r²SCAN+U and PBEsol+U predicts that FeMoO7Sr3 (I4mm) has a high-frequency dielectric constant ε_∞ of 5.65, a lattice contribution to the permittivity ε_latt of 68.8, a refractive index of 2.38, an optical anisotropy Δn of 0.153, an electronic zero-frequency reflectivity R(0) of 0.166 and a clamped-ion polarisability of 23.5 Å³ per formula unit.
HSE gives marcasite iron ditelluride (Pnnm) a high-frequency dielectric constant ε_∞ of 14.2, a refractive index of 3.77, an optical anisotropy Δn of 0.617, an electronic zero-frequency reflectivity R(0) of 0.337 and a clamped-ion polarisability of 12.4 Å³ per formula unit.
r²SCANh predicts that O4PoTi (Cmc2_1) has a high-frequency dielectric constant ε_∞ of 5.67, a frequency of the softest optical mode at the Brillouin-zone center of 57 cm^-1 and a highest phonon frequency at Γ with the non-analytical term correction of 907 cm^-1.
HSE gives BiF5Sr (C2/c) a high-frequency dielectric constant ε_∞ of 2.73, a refractive index of 1.65, an optical anisotropy Δn of 0.022, an electronic zero-frequency reflectivity R(0) of 0.060 and a clamped-ion polarisability of 8.81 Å³ per formula unit.
HSE gives CaO24Sr7Ti8 (Pm-3m) a high-frequency dielectric constant ε_∞ of 5.07, a refractive index of 2.25, an optical anisotropy Δn of 0.000, an electronic zero-frequency reflectivity R(0) of 0.148 and a clamped-ion polarisability of 65.2 Å³ per formula unit.
r²SCAN predicts that AlPO4 (aluminium orthophosphate) (P2_1) has a high-frequency dielectric constant ε_∞ of 2.09, a lattice contribution to the permittivity ε_latt of 1.70, a refractive index of 1.45, an optical anisotropy Δn of 0.003, an electronic zero-frequency reflectivity R(0) of 0.033 and a clamped-ion polarisability of 5.88 Å³ per formula unit. In the lab, AlPO4 (P3221) shows an electronic permittivity of 2.32 (in the basal plane, optical value quoted from Weber's handbook). In the lab, AlPO4 (berlinite, P3121) shows a refractive index of 1.524 (mean of ordinary and extraordinary indices, wavelength not clearly stated).
HSE predicts that Ca3Cu2Mg2P4 (P-3m1) has a high-frequency dielectric constant ε_∞ of 8.46, a refractive index of 2.91, an optical anisotropy Δn of 0.138, an electronic zero-frequency reflectivity R(0) of 0.239 and a clamped-ion polarisability of 36.8 Å³ per formula unit.
HSE gives As2S2Se (P2_1/c) a high-frequency dielectric constant ε_∞ of 7.75, a refractive index of 2.78, an optical anisotropy Δn of 0.562, an electronic zero-frequency reflectivity R(0) of 0.222 and a clamped-ion polarisability of 19.9 Å³ per formula unit. In the lab, As2S2Se (amorphous) shows a refractive index of 2.55 (at 1550 nm).
r²SCAN+U+rVV10 and HSE06 gives F5MoN2 (Immm) a high-frequency dielectric constant ε_∞ of 2.14, a lattice contribution to the permittivity ε_latt of 2.28, a refractive index of 1.46, an optical anisotropy Δn of 0.034, an electronic zero-frequency reflectivity R(0) of 0.035 and a clamped-ion polarisability of 8.44 Å³ per formula unit.
r²SCAN+U and HSE06 predicts that FeO5SbSr (C2/c) has a high-frequency dielectric constant ε_∞ of 3.70, a lattice contribution to the permittivity ε_latt of 7.60, a refractive index of 1.92, an optical anisotropy Δn of 0.107, an electronic zero-frequency reflectivity R(0) of 0.100 and a clamped-ion polarisability of 12.4 Å³ per formula unit.
HSE gives RbBe2B2O4(BO3) (Pmn21) a high-frequency dielectric constant ε_∞ of 2.38, a refractive index of 1.54, an optical anisotropy Δn of 0.064, an electronic zero-frequency reflectivity R(0) of 0.045 and a clamped-ion polarisability of 11.2 Å³ per formula unit.
r²SCAN and r²SCAN+rVV10 gives Cd3MgTe4 (P-43m) a high-frequency dielectric constant ε_∞ of 6.69, a lattice contribution to the permittivity ε_latt of 2.79, a refractive index of 2.59, an optical anisotropy Δn of 0.000, an electronic zero-frequency reflectivity R(0) of 0.196 and a clamped-ion polarisability of 42.9 Å³ per formula unit.